orthorhombic Pd<sub>2</sub>CoSi (Pnma, orthorhombic), double counting: fixed, bands: pbesol, kelvin: 600; PBEsol+DMFT at 600 K with a fixed double counting, paramagnetic; PM-state E<sub>gap</sub> (DMFT): 0.0 eV; ratio of the DMFT effective mass to the band mass: 3.12; Sommerfeld constant per formula unit calculated within DMFT: 30.7 mJ/(mol K²); maximum single-axis long-lived local moment of the paramagnetic phase from DMFT: 1.06 μ_B; largest equal-time local moment along one axis in DMFT: 1.63 μ_B
Ga2Ti5N3 (R-3m); PBEsol+DMFT at 600 K with a fixed double counting, paramagnetic; PM-state E<sub>gap</sub> (DMFT): 0.0 eV; ratio of the DMFT effective mass to the band mass: 1.19; Sommerfeld constant per formula unit calculated within DMFT: 19.4 mJ/(mol K²); largest equal-time local moment along one axis in DMFT: 1.55 μ_B; maximum single-axis long-lived local moment of the paramagnetic phase from DMFT: 0.14 μ_B
tetragonal La<sub>2</sub>Fe<sub>3</sub>Ga<sub>14</sub> (I4mm, tetragonal), u: 5.6, double counting: fixed, bands: r2scan, kelvin: 600; r2SCAN+DMFT at 600 K with U = 5.6 eV and a fixed double counting, paramagnetic; PM-state E<sub>gap</sub> (DMFT): 0.0 eV; maximum single-axis long-lived local moment of the paramagnetic phase from DMFT: 0.95 μ_B; largest equal-time local moment along one axis in DMFT: 1.94 μ_B
Ti3CrC4 (Pm-3m), double counting: fixed, bands: r2scan, kelvin: 600; r2SCAN+DMFT at 600 K with a fixed double counting, paramagnetic; PM-state E<sub>gap</sub> (DMFT): 0.0 eV; maximum single-axis long-lived local moment of the paramagnetic phase from DMFT: 0.96 μ_B; largest equal-time local moment along one axis in DMFT: 2.09 μ_B
Hf3VPd4Sn4 (P-43m), double counting: fixed, bands: r2scan, kelvin: 600; r2SCAN+DMFT at 600 K with a fixed double counting, paramagnetic; PM-state E<sub>gap</sub> (DMFT): 0.0 eV; maximum single-axis long-lived local moment of the paramagnetic phase from DMFT: 1.65 μ_B; largest equal-time local moment along one axis in DMFT: 2.45 μ_B
MnFeAl (P4/nmm); r2SCAN+DMFT at 600 K with a fixed double counting, paramagnetic; PM-state E<sub>gap</sub> (DMFT): 0.0 eV; largest equal-time local moment along one axis in DMFT: 2.61 μ_B; long-lived local magnetic moment (DMFT): 1.64 μ_B
Dy<sub>2</sub>Mo<sub>2</sub>O<sub>7</sub> pyrochlore, u: 3.3, double counting: following, bands: pbesol, kelvin: 600; PBEsol+DMFT at 600 K with U = 3.3 eV, paramagnetic (remark: 4f levels left out; 4f moments left out); PM-state E<sub>gap</sub> (DMFT): 0.0 eV; ratio of the DMFT effective mass to the band mass: 3.92; Sommerfeld constant per formula unit calculated within DMFT: 125.3 mJ/(mol K²); maximum single-axis long-lived local moment of the paramagnetic phase from DMFT: 1.65 μ_B; largest equal-time local moment along one axis in DMFT: 2.14 μ_B; vs experiment: Dy2Mo2O7 (Fd-3m): band gap 0.17 eV (single crystal, 10 K, optical conductivity)